PBEsol gives BaLuCuFeO₅ (P4mm) (+1.5% uniaxial strain parallel to [110]) (remark: not the ground state) a cell volume per atom of 12.3 Å³ per atom. In the lab, unstrained BaLuCuFeO5 (P4mm) shows a volume of 12.58 Å³/atom (diffraction). r2SCAN gives YCo₂RuC (P4/mmm) a B0 of 172 GPa. r2SCAN+rVV10 gives TaIr₃(110) with an α-W(110) overlayer a work per unit area to separate the interface into two free surfaces of 5.93 J/m^2, a minimum atom–atom distance between film and substrate of 2.51 Å and a junction contact potential of 0.408 eV. r2SCAN gives TlBa₂PuO₆ (C2/m) an energy offset ΔE to the next same-spin valence band of 0.15 eV. r2SCAN gives BaCd₃Sn₂O₈ (Pm) an εs of 14.8. GAM predicts that B₃N₂P (I-4m2) (-0.75% isotropic strain within the (110) plane) has a strain energy per atom of 1.935 meV atom⁻¹ and an average in-plane stress (tensile positive) of -4.870 GPa. r2SCAN gives MnTa₆C₃S₆ (C2/m) a plasma frequency of 3.83 eV, a vF,rms of 6.14 ×10⁵ m/s, a resistivity–mean free path product (ρλ) of 21.5 ×10⁻¹⁶ Ω m², a smallest principal plasma frequency of 1.14 eV, a plasma frequency along the direction where it is highest of 4.76 eV and a ρλ product along the best axis of 14.6 ×10⁻¹⁶ Ω m². r2SCAN predicts that the (001) facet of stranskiite (CuZn₂(AsO₄)₂) (terminated by O over O and Zn) has a magnetic moment within the atomic spheres of the uppermost Cu atoms of 0.68 μB. HSE06 gives Sc₂LiCuO₄ (R-3m) (2/2 superlattice) a formation enthalpy of -2.80 eV/atom. r2SCAN+rVV10 gives the SnSe₂/ZrNCl vdW heterojunction an Eb of 12.06 meV/Å^2, an interlayer spacing of 3.458 Å and an interface dipole (ID) of 0.056 eV. LDA predicts that Co₂PdNi₃ (P2/m) has a net magnetic moment μ of 0.94 Bohr magnetons per atom. r2SCAN+U+rVV10 gives NiAu2F8 (C2) an energy above the convex hull of 48 meV atom⁻¹, a calculated density of 6.61 g/cm3 and a ΔHf (incl. SOC) of -1.458 eV/atom. r2SCAN predicts that Ni₉Ge₂Si (P4/mmm) (remark: metallic, and in good metals electrons carry most of the heat) has a K/G of 2.14, a longitudinal sound velocity vL of 6.35 km s⁻¹, a transverse elastic wave velocity vt of 3.41 km s⁻¹, an average sound speed v_avg of 3.81 km s⁻¹, a Debye temp. of 512 K and a glass limit of κ_lat of 1.5 W m-1 K-1. r2SCAN predicts that CaGa₄Al₂ (Cmcm) has a Fermi-level DOS projected onto Ca 3d orbitals (per eV per Ca atom) of 0.50, a Fermi-level DOS projected onto Ga 4s orbitals (per eV per Ga atom) of 0.045, a Fermi-level DOS projected onto Ga 4p orbitals (per eV per Ga atom) of 0.20 and a Fermi-level DOS projected onto Al 3p orbitals (per eV per Al atom) of 0.22. r2SCAN + SOC predicts that holes in Pd₅GaAs (P4/mmm) (remark: The undoped crystal's own electrons and holes change the coefficient by 10 μV/K or more up to 10²⁰ per cm³ at 300 K, up to 10²¹ at 600 K and up to 10²¹ at 900 K, and the second set's often at heavier doping and lower temperature too. Those values hang on the overlap, and on giving electrons and holes the same relaxation time. r2SCAN can close a real gap) has a S (900 K, doping 1e+18 cm⁻³) of 9 uV/K, a S (900 K, doping 1e+19 cm⁻³) of 10 uV/K, a S (900 K, doping 1e+20 cm⁻³) of 11 uV/K and a S (900 K, doping 1e+21 cm⁻³) of 20 uV/K. HSE06 predicts that CaZnAs (C2/m) has a calculated minimum direct band gap of 0.95 eV and a calculated band gap with SOC of 0.26 eV. r2SCAN gives Sn-119 Mossbauer data on Cu₄SnSb (F-43m) a Sn Mössbauer shift δ (w.r.t. CaSnO₃ or SnO₂) of 2.47 mm/s and a Sn quadrupole splitting of 0.00 mm/s. r2SCAN+U and HSE06 gives BiFe₂InO₆ (R3) (remark: signs depend on the cell's orientation) a piezoelectric coefficient d11 of 0.3 pC/N, a piezoelectric coefficient d14 of 2.9 pC/N, a piezoelectric coefficient d15 of 10.3 pC/N, a piezoelectric coefficient d22 of 0.9 pC/N, a piezoelectric coefficient d31 of 0.5 pC/N and a piezoelectric coefficient d33 of 9.4 pC/N. r2SCAN+U gives NiSc2O5 (Cmcm) (remark: the magnetic order is undecided) a net magnetic moment μ of 0.00 Bohr magnetons per atom. HSEsol gives Zr2N (I41/amd) (+4.5% biaxial strain in the (001) plane) (remark: without LO-TO splitting) a maximum zone-center phonon frequency (no LO-TO splitting) of 578 cm⁻¹. r2SCAN+rVV10 shifted to the HSE06 gap gives C10H16O3 (P21) a RI at 589 nm (vibration direction 23° from a) of 1.55, a RI at 589 nm (along b) of 1.59 and a n (λ = 589 nm, E at 24° to c) of 1.60. Boltzmann equation in r2SCAN, with Y's mass set to 45 predicts that Y₂Sc₂Ga₂O (I4/mmm) (temperature: 300, mass of: Y, mass: 45.0) has a mean phonon Γ/ω at 300 K (r2SCAN BTE, atomic mass of one species altered) of 0.71 %, a relative coherence contribution to the lattice thermal conductivity at 300 K (BTE, r2SCAN, one element's mass changed) of 1.38 %, a Γ_4ph/Γ_total of heat-carrying phonons at 300 K (r2SCAN, BTE, mass of one element changed) of 12.6 % and a mean free path above which phonons carry half of the heat at 300 K (Boltzmann transport equation, r²SCAN, altered mass for one element) of 30.9 nm. r2SCAN+U gives dinickel diphosphate (Ni₂P₂O₇) (C2/c) a calculated density of 4.04 g/cm3. Experimentally, Ni2P2O7 (β, C2/m) has a density of 4.1698 g/cm³ (single crystal, 853 K, X-ray density, high-temperature Weissenberg X-ray). r2SCAN predicts that Ca₂RuSn₃ (P6₃/mmc) has an interband imaginary permittivity ε″ at 3 eV of 16 and an interband imaginary permittivity ε″ at 5 eV of 7.6.